## LiPbPaS4 [#74]
r2SCAN+rVV10 results
hole effective mass along the c axis: 0.61 m_0
effective hole mass parallel to a: 1.2 m_0
effective mass of holes in the b direction: 3.1 m_0

## O in an interstitial site at the interface between NiSi(001) and the Si(001) substrate, 1.12×10¹⁴/cm²
HSE06 results
remark: another sort of site lies lower; an idealized interface; the same calculation in r2SCAN failed its lab check
Schottky barrier height for electrons, φBn: 0.90 eV
φB,p: 0.25 eV

## MgZn2SSe2 [#156]
HSE06 results
theoretical bandgap energy: 0.8 eV

## Tl4H4Te3Se [#1]
r2SCAN+D3(BJ) results
formation energy from the elements: -0.1 eV atom⁻¹

## Ra2BiNbO6 [#148]
r2SCAN results
hole effective mass mh* in the (001) plane: 0.38 m_0
hole effective mass along the c axis: 0.40 m_0

## Cs4CuTa3F22 [#2]
r2SCAN+rVV10 results
density: 4.80 g cm⁻³
formation energy ΔEcp relative to the most competing phases: 34 meV/atom
cohesive energy Ec: 4.99 eV atom⁻¹

## Ni3Pt [Pmm2]
r2SCAN results
Ni 3d projected DOS at the Fermi level (states/eV per Ni atom): 1.29
Pt 5d projected DOS at the Fermi level (states/eV per Pt atom): 0.54

## Y6UO12 [#148], temperature: 600 K
r2SCAN results
cubic anharmonic force as a percentage of the harmonic force at classical thermal displacements: 20
four-phonon scattering as a percentage of all scattering of heat-carrying phonons: 16
coherences' conductivity κC as a percentage of total lattice thermal conductivity: 26

## NaLiFeCl4 [Imma]
r2SCAN+U shifted to the HSE06 gap results
zero-frequency electronic refractive index: 1.69
optical permittivity ε_opt: 2.85
RI at 589 nm: 1.71
long-wavelength Δn: 0.007
optical birefringence at 589 nm: 0.008
νd: 39

## Sr3Sc4O9 [R32]
r2SCAN results
density: 4.45 g cm⁻³
formation energy ΔEcp relative to the most competing phases: 40 meV/atom
cohesive energy Ec: 6.46 eV atom⁻¹

## HfNb11N20 [Pm]
r2SCAN results
atomic volume: 13 A^3/atom

## Bi3InTe6 [#160]
r2SCAN and r2SCAN+rVV10 results
static dielectric constant ε0: 76

## LaZn2GaGe [Imm2]
r2SCAN+SOC results
electronic DOS in a window of about ±0.2 eV centered on the Fermi energy: 0.261 states/eV per atom

## Sr3Ge2B6O16 [#2]
r2SCAN results
remark: without LO-TO splitting
highest Γ-point phonon frequency: 1372 cm⁻¹

## wurtzite BeO [P63mc], vacancy of Be next to a vacancy of Be
HSE06 results
remark: v_Be–v_Be(-4) may not be converged; v_Be–v_Be can rearrange into a lower defect; shallow levels aren't counted
most negative stable charge state: -4 e

## UIr3 [Pm-3m], (111) surface, 6.9 Å film
LDA+SOC results
electronic DOS in a window of about ±0.2 eV centered on the Fermi energy: 1.265 states/eV per atom

## CuZrSbO5 [#14]
r2SCAN+rVV10 results
density: 6.41 g cm⁻³
formation energy ΔEcp relative to the most competing phases: 87 meV/atom
cohesive energy Ec: 5.53 eV atom⁻¹

## Rb2Co3S4 [#72], temperature: 300 K
r2SCAN results
phonon thermal conductivity (κph): 2.0 W/(m·K)
lattice contribution to thermal conductivity in the isotopically pure limit: 2.1 W/(m·K)
phonon thermal conductivity κph in grains of size 100 nm: 1.6 W/(m·K)
lattice thermal diffusivity αL: 1.2 mm²/s
constant-volume heat capacity: 1.69 MJ/(m³ K)
mode-heat-capacity-weighted average anharmonic linewidth as a percentage of frequency: 1.7

## 2H-zinc selenide, point defect F_Se
r2SCAN with HSE06 band edges results
zero-phonon line for hole capture in charge state -1: 1.52 eV
lattice reorganization energy λ (h⁺ capture, initial q = -1): 0.66 eV
average phonon energy for hole capture in charge state -1: 21 meV
lower bound on the Huang–Rhys factor S for hole capture in charge state -1: 31.7
classical barrier for nonradiative hole capture in charge state -1: 0.29 eV
vertical emission energy for radiative hole capture by the -1 state: 0.87 eV

## Li2PbGeS3Se [#36], ordering with Cm symmetry, 39% of pairs unlike
r2SCAN results
atomic volume: 22 A^3/atom

## NiZn3 [#221]
r2SCAN results
formation energy from the elements: -0.2 eV atom⁻¹

## Cu2MnGeS4 [I-42m]
SevenNet-0 (machine-learned potential) results
atomic volume: 19 A^3/atom

## Ba2HfTe2S2 [#139]
r2SCAN+rVV10 results
band gap pressure coefficient: -59.3 meV/GPa
theoretical volumetric deformation potential of the energy gap: 3.00 eV
theoretical volume deformation potential of the minimum direct band gap: 3.00 eV
bulk modulus: 50.6 GPa

## RbErMgCl6 [#163]
r2SCAN+rVV10 results
remark: 4f levels left out
energy above hull (E_hull): 21 meV/atom
density: 3.00 g cm⁻³

## silver (Ag) [#229], at 2 GPa
TM results
atomic volume: 17 A^3/atom
lab value: Ag (Fm-3m) at ambient pressure: volume = 17.06 Å³/atom (diffraction)

## VS2 [R3m]
r2SCAN+rVV10 results
energy above hull (E_hull): 13 meV/atom
cohesive energy Ec: 4.75 eV atom⁻¹
density: 3.61 g cm⁻³

## stannite CuZn2InS4
r2SCAN results
n (E ⊥ c): 2.575
n (E ∥ c): 2.547

## CsGd(SeO4)2 [#147]
r2SCAN results
theoretical bandgap energy: 4.9 eV

## Sc4Te5Se [#12], temperature: 600 K
r2SCAN+rVV10 results
heat-carrier mean free path (median): 13 nm
median phonon group velocity (heat-carrying modes): 1.7 km s⁻¹
median lifetime of heat-carrying phonons: 7.6 ps

## Zn2SnSiAs3P [#1]
MACE-MPA-0 (machine-learned potential) results
transverse sound velocity vt of the polycrystalline aggregate: 2.515 km s⁻¹
Debye temperature from elastic constants: 292.6 K

## Pt8Ge [#139]
r2SCAN results
L* (CIELAB colour): 85
redness (a*): 0.00
b*: 1
CIELAB chroma C*: 1

## RbK3(O2)3 [R-3c]
r2SCAN results
magnetic polarization J: 0.12 T
spin polarization of the density of states at the Fermi level: -100 %